First-principles data

crystal, space group, case, experiment, method, remark, result
trigonal Ta2TiSi2C5, P3m1, -, -, WC, doubtful: it includes the strain energy of another functional's geometry, formation energy from the elements -0.04 eV/atom
trigonal RbCr(SO4)2, P-3, -, -, r2SCAN+U, -, rms vibrational amplitude of oxygen in the c direction at 298 K 0.121 Å; O RMS displacement ⊥ c at 298 K 0.101 Å
trigonal RbK3(SeO4)2, P-3m1, -, -, DFT-r2SCAN, -, closest Se–O contact distance 1.63 Å; closest K–O contact distance 2.49 Å; closest Rb–O contact distance 2.73 Å
hexagonal YNi3Si2, P63/mmc, -, -, DFT-r2SCAN, -, ħω_p 4.95 eV; root-mean-square Fermi velocity 4.78 ×10⁵ m/s; resistivity–mean free path product (ρλ) 10.7 ×10⁻¹⁶ Ω m²; minimum plasma frequency 2.63 eV; maximum plasma frequency 5.77 eV; ρλ product along the best axis 8.42 ×10⁻¹⁶ Ω m²
cubic Rb2CdVCl6, Fm-3m, -, -, r2SCAN+U+rVV10, -, CBM effective mass 0.71 m0
cubic Cs2SnVBr6, Fm-3m, -, -, r2SCAN+U+rVV10, -, closest V–Br contact distance 2.64 Å; closest Sn–Br contact distance 2.90 Å; closest Cs–Br contact distance 3.92 Å
KO (111) deposited on Mg2Sn (111), -, -, -, r2SCAN+rVV10, -, work of separation per unit area 1.04 J/m²; shortest interfacial contact distance 2.08 Å; interface dipole Δ -3.66 eV
double perovskite NiMnSc2O6, -, "(010) facet, top layer O, then O and Sc, from the bulk band edges", -, r2SCAN+U, -, surface IP 6.30 eV
stannite Cu2CdGeSe4, I-42m, -, "Cu2CdGeSe4 (Pmn21): highest zone-centre phonon = 277 cm⁻¹ (powder, 295 K, micro-Raman)", AM05, without LO-TO splitting, highest optical phonon frequency at Γ 256 cm-1
hexagonal LiCaOCl, P63mc, -, -, r2SCAN with spin–orbit coupling, -, valence-band spin splitting Δv 0.00 meV; energy separation of the spin-split conduction bands 0.00 meV
orthorhombic ZrMnSi2, Immm, -, -, DFT-r2SCAN, -, unscreened Drude plasma energy 1.74 eV; minimum unscreened plasma energy over polarizations 1.57 eV; lowest plasmon energy ħω_pl 19.61 eV; solar absorptance of an opaque sample 46 %; T_lum (film thickness 10 nm) 24 %; width of the hyperbolic frequency range 0.00 eV
tetragonal Au6CuIn2, P42/mnm, "(110) facet, 12.5 Å thick film", -, DFT-HSE06, doubtful: it includes the strain energy of another functional's geometry, surface energy σ 0.89 J/m²